DFT results

crystal	space group	system	measured	functional	remark	result
InAl$_{4}$AsSb$_{4}$	#44	-	-	PET-OMAD-S (machine-learned potential)	-	mean atomic volume 29 Å^3/atom
AgBiS	P1	-	-	DFT (r2SCAN)	-	mass density 7.288 g/cm^3; nearest-neighbor distance averaged over all atoms 2.535 Å; cell length a 4.414 Å; unit-cell edge length b 5.839 Å; cell length c 6.381 Å; mean bond length between the Ag site and its 3 nearest neighbours 2.536 Å
CaPt2Al3	C2/m	-	-	DFT (r2SCAN)	-	nearest-neighbour bond length d(Pt–Al) 2.40 Å; nearest-neighbour bond length d(Ca–Pt) 3.10 Å
KTl$_{2}$TaSe$_{4}$	#121	with the lattice vectors of RbTl$_{2}$TaSe$_{4}$	-	DFT (r2SCAN)	-	incompressibility 17 GPa
fluoborite (Mg$_{3}$(BO$_{3}$)F$_{3}$)	-	-	-	DFT (r2SCAN)	-	ΔH$_{f}$ -3.3 eV/atom
KGeP	#160	-	-	DFT (LDA)	-	mean atomic volume 24 Å^3/atom
WCo2Cu	I4/mmm	-	-	r²SCAN+rVV10	-	ΔH$_{f}$ 0.2 eV/atom
Ca$_{5}$Au$_{3}$	#193	-	-	DFT (r2SCAN)	-	light transmittance τ$_{v}$ of a 10 nm layer 43 %; spectral width of the indefinite-permittivity range 0.00 eV; absorptive part ε$_{2}$ of the interband dielectric function averaged from 800 to 2500 nm 35
IrNi	Pmmn	-	-	AM05	-	minimum optical phonon frequency ω$_{min}$ at the Γ point (imaginary modes negative) 140.6 cm^-1
TaCu$_{3}$	#187	-	-	MACE-MPA-0 (machine-learned potential)	-	minimum optical phonon frequency ω$_{min}$ at the Γ point (imaginary modes negative) 50.10 cm^-1
MnCoAs	#62	-	-	DFT (r2SCAN)	-	mass density 7.87 g/cm^3; energy relative to competing phases 37 meV/atom; cohesive energy per atom 3.90 eV/atom; DOS at E$_{F}$ 0.25 per eV per atom
LaIrO$_{3}$	#62	T = 300 K	-	DFT (r2SCAN)	-	wavenumber below which modes carry 50% of the heat in a polycrystal with 100 nm grains 79 cm^-1; wavenumber below which modes carry 90% of the heat in a polycrystal with 100 nm grains 186 cm^-1
MnTcO$_{4}$F	#12	-	-	r²SCAN+U shifted to the HSE06 gap	-	refractive index in the long-wavelength limit 2.05; ε$_{∞}$ 4.22; index of refraction at 589 nm 2.26; birefringence Δn at long wavelengths 0.100; birefringence (λ = 589 nm) 0.171; lowest photon energy with direct absorption coefficient α$_{dir}$ ≥ 1 μm⁻¹ 2.24 eV
Ag2AuNpCl8	P-1	-	-	r²SCAN+rVV10 shifted to the HSE06 gap	-	refractive index at 589 nm in a direction 12° from the b axis 1.98; refractive index at 589 nm for light polarized almost perpendicular to the bc plane 2.33; RI at 589 nm (39° from the c axis) 2.53
PtHg4Cu3	Pmmm	-	-	DFT (PBEsol)	-	ΔH$_{f}$ 0.1 eV/atom
platinum monoboride(101) surface	#139	top layer Pt, then B	-	DFT (r2SCAN)	-	direction-averaged surface stress (tensile positive) -1.1 N/m
V$_{3}$GaC	#63	-	-	DFT (r2SCAN)	-	incompressibility 195 GPa
cubic Cs(111)/hexagonal Na$_{3}$P(0001) interface	-	-	-	r²SCAN+rVV10 with HSE06 band edges	this method failed a lab check: a barrier's change between two metals on one substrate	E$_{c}$ − E$_{F}$ at the interface -0.18 eV; E$_{F}$ − E$_{v}$ at the interface 1.34 eV
ZnCr$_{2}$Se$_{4}$	#227	-	ordered moment 3.04 μB (for Cr, at 1.5 K, by neutron diffraction, on a powder)	DFT (LDA)	-	spin moment at the Cr site 2.59 μ_B
Ti$_{8}$Sn$_{2}$Sb	#12	-	-	DFT (r2SCAN)	-	total magnetic moment per atom 0.0 μB per atom
Ca(001)/Ga$_{2}$O$_{3}$(100) (β-gallia structure) interface	-	-	-	r²SCAN+rVV10 with HSE06 band edges	-	E$_{c}$ − E$_{F}$ at the interface -0.32 eV
Ti$_{2}$Ge	#140	-	-	DFT (r2SCAN)	-	plasma energy 3.35 eV; Fermi-surface rms average of v$_{F}$ 3.84 ×10⁵ m/s; figure of merit ρ$_{0λ}$ 18.2 ×10⁻¹⁶ Ω m²; minimum plasma frequency 2.68 eV; largest principal value of ω$_{p}$ 4.40 eV; ρλ product along the best axis 11.2 ×10⁻¹⁶ Ω m²
Sr$_{2}$YGaS$_{5}$	#36	-	-	r²SCAN+SOC	-	valence-band spin splitting 0.00 meV; spin splitting of the conduction band 0.00 meV
SrCu$_{3}$Zr$_{4}$O$_{12}$	#204	-	-	DFT (r2SCAN)	-	hydrostatic pressure coefficient of the energy gap 2.5 meV/GPa; computed band gap volume deformation potential -0.50 eV; computed hydrostatic deformation potential of the lowest direct gap (dE/d ln V) -0.35 eV; relative change in magnetic moment per unit volumetric strain, (dM/M)/(dV/V) 0.14; incompressibility K 201 GPa
Sb2Te2S	R-3m	holes	-	HSE06+SOC	-	max. power factor/τ (T = 300 K) 18 ×10¹⁰ W/(m K² s); max. power factor/τ (T = 600 K) 49 ×10¹⁰ W/(m K² s); max. power factor/τ (T = 900 K) 80 ×10¹⁰ W/(m K² s)
Ag$_{2}$HfSeO$_{6}$	#225	-	-	DFT (LDA)	-	computed minimum direct energy gap 1.414 eV
Ag3AlF8	C222	+1% uniaxial strain along [100]	-	PET-MAD-S 1.6 (machine-learned potential)	-	mean atomic volume 15 Å^3/atom
Ba$_{6}$Ag$_{3}$Zn	#11	-	-	DFT (r2SCAN)	-	ΔH$_{f}$ -0.2 eV/atom
W$_{2}$SeTe$_{3}$	#26	2D slab, thickness 1 layer	-	HSE12s	doubtful	surface ionization potential (IP) 4.9 eV
TaAlSi	#31	superlattice with 2/2 periodicity	-	DFT (PBEsol)	-	mean atomic volume 15 Å^3/atom
ScAgS$_{2}$	#166	-	-	DFT (PBEsol)	-	mean atomic volume 22 Å^3/atom
Cs4PrAc3S8	R-3m	-	-	r²SCAN+rVV10	-	ΔH$_{f}$ -2.2 eV/atom